Computed values

LiHf2H6 (I4/mmm) / r2SCAN meta-GGA / volume: 8.5 Å³/atom
CoAuF6 (P-1), temperature: 300 K / r2SCAN+U+rVV10 / median free path (heat carriers): 12 nm / median speed (heat carriers): 2.3 km/s / median lifetime (heat carriers): 5.0 ps
cubic CeO2, (001) biaxial strain, ε = +1% / DFT (PBEsol) (remark: without LO-TO splitting) / highest zone-center phonon frequency: 441 cm-1; vs observed: unstrained CeO2 (fluorite, Fm-3m): highest zone-centre phonon = 465 cm⁻¹
FeCo4Pt (F-43m) / r2SCAN meta-GGA / bulk modulus: 211 GPa
Fr3Au4 (Cmcm) / r2SCAN meta-GGA / formation energy: -0.29 eV/atom
α-ThCl4(1 0 0) surface, 12.9 Å slab / HSE06 hybrid DFT / computed smallest direct gap: 5.559 eV
ZnNiCr4O8 (Cm) / r2SCAN+U / computed least direct gap: 2.50 eV
CuGa2Se4 (P-42m) / r2SCAN meta-GGA / colour CIELAB (L*): 48 / colour CIELAB (a*): 0.00 / colour CIELAB (b*): -10 / colour CIELAB (C*): 10
Li3SO4F (P-43m) / DFT (PBEsol) / volume: 10.1 Å³/atom
Sr2RhRuO6 (R-3) / r2SCAN shifted to the HSE06 gap / computed onset above band gap: 0.11 eV / onset of direct absorption at 10 per μm: 1.60 eV / direct absorption at 589 nm: 47 per μm / efficiency of an ideal solar cell 0.5 μm thick by direct absorption: 29.5 %
Ge3As2Te6 (R-3m) / r2SCAN+rVV10 / volume: 27.1 Å³/atom
amorphous SiO2, interstitial N, mean over sites / HSE06 hybrid DFT (remark: this method missed its lab check; a learned potential made the glass; HSE06 spreads holes too much in silica) / vertical level above valence band (charge +1 to 0): 4.43 eV / vertical level below conduction band (charge +1 to 0): 3.06 eV / vertical level above valence band (charge 0 to +1): 0.51 eV / vertical level below conduction band (charge 0 to +1): 6.98 eV / vertical level above valence band (charge 0 to -1): 7.13 eV / vertical level below conduction band (charge 0 to -1): 0.36 eV
BaScB2O6 (R-3) / r2SCAN meta-GGA / lowest optical phonon at the zone centre (negative if imaginary): 23.48 cm⁻¹
ScZrW4 (F-43m), -2.25% biaxial strain in the (111) plane, other dimensions held / PET-OMAD-S (machine-learned potential) / lowest optical phonon at the zone centre (negative if imaginary): 138.1 cm⁻¹
TiTaMo4 (Cmmm) / r2SCAN meta-GGA / absorption of a small sphere in water (400 to 700 nm): 9.8 μm²/μm³ / absorption of a small sphere in water (700 to 1350 nm): 3.8 μm²/μm³
low-temperature 2H-BaMnO3 / r2SCAN+U / mean linear thermal expansion at 300 K in the full quasi-harmonic approximation by r2SCAN+U: 9.2 10⁻⁶/K / share of the positive part of the expansion at 300 K that modes with a negative Grüneisen parameter cancel, by r2SCAN+U: 5 %
Y6GeSe5 (C2/m) / r2SCAN meta-GGA / reflectance (450 nm): 23 % / reflectance (550 nm): 19 % / reflectance (633 nm): 10 % / reflectance (650 nm): 12 %
2H-NbS2 (P63/mmc) / r2SCAN+rVV10 / permittivity at 633 nm (ε1): -0.56 / permittivity at 633 nm (ε2): 5.0
RbTlZn2Cl8 (P-1) / r2SCAN+rVV10 / electrons per atom (filled shells, Rb 4p): 6.0 / band centre from the valence band top (filled shells, Rb 4p): -8.66 eV / electrons per atom (filled shells, Tl 6s): 1.1 / band centre from the valence band top (filled shells, Tl 6s): -5.80 eV / electrons per atom (filled shells, Tl 6p): 1.3 / electrons per atom (filled shells, Zn 3d): 10
Na6Be8O11 (P-1) / r2SCAN meta-GGA / energy above hull: 4 meV/atom / cohesive energy: 5.16 eV/atom / density: 2.50 g/cm³
CsZnAmTe3 (Cmcm) / r2SCAN+rVV10 / states at the Fermi level: 0.41 per eV per atom
TlC4O2F2 (P-1) / r2SCAN meta-GGA / mean Bader charge (Tl): 0.85 e / mean Bader charge (C): 0.76 e / mean Bader charge (O): -1.27 e / mean Bader charge (F): -0.68 e
ScNiCu (Cmcm) / r2SCAN meta-GGA / shear modulus: 44.9 GPa / Young's modulus: 120 GPa / Poisson ratio: 0.34 / density: 6.38 g/cm³ / hydrostatic bulk modulus: 125 GPa / universal anisotropy index: 0.40
Ni2PdCu9 (P4/mmm) / r2SCAN meta-GGA / field gradient Vzz (Pd): -0.28 ×10²¹ V/m² / field gradient's asymmetry (Pd): 0.00 / quadrupole coupling size (Pd): 4.40 MHz / highest NQR line (Pd): 1.32 MHz